Computed values

## CaAuAs (calcium gold arsenide) in P6₃/mmc, No. 194
r2SCAN results
solar absorptivity of the opaque material: 57 %
luminous transmittance T_lum for a 10 nm thin film: 22 %
spectral width of the indefinite-permittivity range: 0.00 eV
interband ε2 averaged over 800–2500 nm: 9.0

## Ba2CoB2O6 in R-3m, +3.6% biaxial strain in the (0001) plane
optB88-vdW results
electron spin polarization in an energy window around EF: -99.95 %
largest local magnetic moment (spin contribution): 2.596 Bohr magnetons

## Ti₂Ge₃Si in Pmma, No. 51
r2SCAN results
linear strain along a (%) per 1% increase in volume: 0.23
per cent change in b-axis length for a unit-cell volume change of 1 per cent: 0.28
axial strain εc (%) at a volume strain of 1%: 0.49

## Ba₄Ga₃Si (barium gallium silicide) in Amm2, No. 38
optB86b-vdW results
volume per atom: 33 Å³ per atom

## dysprosium on a β-Ga₂O₃(001) substrate
r2SCAN results
interfacial energy γ: -5.22 J/m^2

## LiGaGe in P63mc
r2SCAN results
modulus of rigidity: 47.9 GPa
E: 114 GPa
Poisson ratio (ν): 0.19
density ρ: 4.85 g/cm^3
bulk modulus B: 60.5 GPa
Ranganathan–Ostoja-Starzewski anisotropy index: 0.12
experiment: density = 4.84 g/cm³ (hexagonal, from lattice constants)

## SiBOxNy glass (Si:B = 77:23, O:N = 50:50)
r2SCAN results
remark: a learned potential made the glass
static k value: 5.710

## V₄GeC₂As in P-6m2, No. 187
r2SCAN results
main component Vzz of the EFG tensor at As: -10.6 ×10²¹ V/m²
η of the EFG at As: 0.00
As NQCC (absolute value): 79.6 MHz
frequency of the uppermost As NQR line: 39.8 MHz

## Sc₄ZrO (scandium zirconium oxide) in C2/c, No. 15
r2SCAN results
volume per atom: 20 Å³ per atom

## Ge₄Te₃Se in R3m, No. 160, at a temperature of 300 K
r2SCAN+rVV10 results
100 × F_cubic/F_harmonic at classical thermal displacements: 24
% of heat-carrying phonon scattering from 4ph processes: 11
percentage contribution of tunneling to thermal conductivity: 7

## As2TeSe2 in R-3m
HSE06+SOC results
intrinsic Saa(300 K): -566 μV K⁻¹
intrinsic Saa(600 K): -294 μV K⁻¹
intrinsic Saa(900 K): -200 μV K⁻¹
thermopower S (undoped, c direction, 300 K): -83 μV K⁻¹
thermopower S (undoped, c direction, 600 K): -54 μV K⁻¹
thermopower S (undoped, c direction, 900 K): -44 μV K⁻¹

## Zn₃MnSe₄ (zinc manganese selenide) in I-42m, No. 121, at a temperature of 600 K
r2SCAN results
frequency below which phonons contribute 50% of κL: 37 cm^-1
frequency below which phonons contribute 90% of κL: 99 cm^-1

## YRhPtSi₂ (yttrium rhodium platinum silicide) in P4/nmm, No. 129
r2SCAN results
unscreened Drude ħω_p: 4.10 eV
smallest eigenvalue of the unscreened plasma frequency tensor: 2.33 eV
lowest plasmon frequency: 18.63 eV
plasmonic FOM (−Re ε/Im ε) at 633 nm: 0.02
solar absorptivity of the opaque material: 45 %
luminous transmittance T_lum for a 10 nm thin film: 32 %

## CoTe2O5 in Pbcn
r2SCAN+U results
maximum spin moment within an atomic sphere: 2.64 Bohr magnetons
stabilization energy of the best altermagnetic state over the best competing magnetic state: -3.8 meV per magnetic atom

## amorphous Sb16Ge8Te76
r2SCAN with HSE06's shift results
remark: a learned potential made the glass
index of refraction at 1550 nm: 4.893

## 2H-SnS2 in P-3m1, -4.5% biaxial strain in the (0001) plane
r2SCAN+D3(BJ) results
minimum optical phonon frequency ω_min at the Γ point (imaginary modes negative): 213.4 cm^-1
Tr(κL)/3 at room temperature: 15.08 W/m-K
κL perpendicular to c at room temperature: 21.93 W/m-K
direction-averaged lattice contribution to the thermal conductivity at room temperature with every element isotopically pure: 15.82 W/m-K
experiment: SnS2 (P-3m1): thermal conductivity = 3.45 W/(m K) (nanostructure, 16 nm, in the basal plane, 295 K, microfabricated thermoelectric measurement platform)

## Mg₄VO₅ (magnesium vanadium oxide) in R-3m, No. 166, double counting: following, kelvin: 600
r2SCAN+DMFT at 600 K, paramagnetic results
band gap of the paramagnetic state from DMFT: 3.4 eV
maximum persistent local magnetic moment along one axis in the paramagnetic state (DMFT): 2.89 Bohr magnetons
largest single-axis instantaneous local moment from dynamical mean-field theory: 2.96 Bohr magnetons

## monoclinic Mg₃P₂O₈(011) grown on tetragonal barium titanate (210)
r2SCAN+rVV10 results
work of interfacial separation: 0.91 J/m^2
shortest interatomic distance across the interface: 1.93 Å
interface dipole Δ: 1.57 eV

## rock-salt lanthanum antimonide in Fm-3m, No. 225
r2SCAN+rVV10 results
CIELAB lightness L*: 67
CIELAB a* (+ red, − green): -1
CIELAB b*: -1
CIELAB chroma C*: 2

## Na2SrCeF8 in I-4m2
r2SCAN results
energy above the convex hull: 0.0 meV/atom
energy of cohesion: 5.00 eV per atom
density ρ: 4.13 g/cm^3

## MgIn6Ga8 in R-3
r2SCAN results
unscreened Drude ħω_p: 6.10 eV
smallest eigenvalue of the unscreened plasma frequency tensor: 5.92 eV
lowest plasmon frequency: 12.34 eV
plasmonic FOM (−Re ε/Im ε) at 633 nm: 1.5
solar absorptivity of the opaque material: 14 %
luminous transmittance T_lum for a 10 nm thin film: 10 %

## NaCuSe (sodium copper selenide) in P-6m2, No. 187
PBEsol results
minimum optical phonon frequency ω_min at the Γ point (imaginary modes negative): 101.5 cm^-1

## keithconnite (Pd₂₀Te₇)
PBEsol results
resistivity ρ at 300 K: 98 μΩ·cm

## CsAsCl4 in P21
full matrix elements in PBEsol, on HSE06's bands results
μn computed using full matrix elements: 2.1 cm² V⁻¹ s⁻¹